Computed values

[r2SCAN+rVV10, for the best-conducting or the mean polarisation] CdHg3Se (P4/nmm, No. 129): energy of the lowest plasmon for the best-conducting or the mean polarisation = 1.33 eV
[r2SCAN] Be2O4Ti(3-1-21) slab (R-3, No. 148): surface energy = 1.22 J/m2
[HSE06] plumbous fluoride (P-62c, No. 190): calculated band gap = 5.23 eV [experiment: PbF2 (cubic, Fm-3m): band gap 5.0 eV]
[AMSET in r2SCAN with spin-orbit coupling] wurtsalt N2ZnZr, temperature: 300, carriers: holes, doping: 19: mobility of holes at 300 K by AMSET = 122 cm²/(V s), Seebeck coefficient with 10¹⁹ holes per cm³ at 300 K by AMSET = 275 μV/K, peak power factor with holes at 300 K by AMSET = 24.7 μW/(cm K²)
[PBEsol] HfN4NbV2 (P-6m2, No. 187): lowest optical phonon at the zone centre (negative if imaginary) = 92.17 cm⁻¹
[r2SCAN] CSi2Sn (Fmm2, No. 42), +2% strain along the [001] axis, no transverse cell relaxation: energy relative to the unstrained cell = 4.173 meV/atom, uniaxial stress, positive in tension = 3.636 GPa
[r2SCAN] iron monosulfide (P63mc, No. 186): volume = 14.8 Å³/atom [experiment: FeS (P-62c): volume 15.09 Å³/atom (diffraction)]
[r2SCAN] titanium(IV) oxide (Pmmn, No. 59), spin polarization neglected: calculated least direct gap = 3.47 eV [experiment: TiO2 (anatase, I41/amd): smallest direct gap 3.5 eV]
[PBEsol with the coupling to phonons] InPo (Fm-3m, No. 225): Sommerfeld coefficient γ = 3.36 mJ/(mol K²)
[PBEsol] NiO2Pd (R-3m, No. 166): density = 7.84 g/cm³, states at Fermi level = 0.48 per eV per atom
[r2SCAN] YMg2Co2 (Cmcm): largest atomic moment = 1.85 μB, magnetisation = 0.00 T, size of the spin polarisation at Fermi level = 0.0 %, lead of parallel spins over the best other order = -3 meV per magnetic atom
[r2SCAN+D4] CCl6S (P-1, No. 2): density = 2.03 g/cm³
[PBEsol] 3C-SiC (F-43m), +1% uniaxial strain along [110]: lowest optical phonon at the zone centre (negative if imaginary) = 776.8 cm⁻¹
[r2SCAN+rVV10] HKSe (P21/m, No. 11): volume = 24.9 Å³/atom
[rev-vdW-DF2] cobalt ditelluride, nanosheet, bilayer, parallel stacking, Te over Te: density of states within about 0.2 eV of the Fermi level = 0.617 states/eV per atom
[PBEsol] CHfN2Zr2 (P-3m1, No. 164): lowest optical phonon at the zone centre (negative if imaginary) = 114.6 cm⁻¹, resistivity from phonons at 300 K (in the basal plane) = 12.91 μΩ cm, resistivity from phonons at 300 K (along c) = 15.85 μΩ cm, electron-phonon coupling constant λ = 0.571, electrons' mean free path at 300 K = 7.136 nm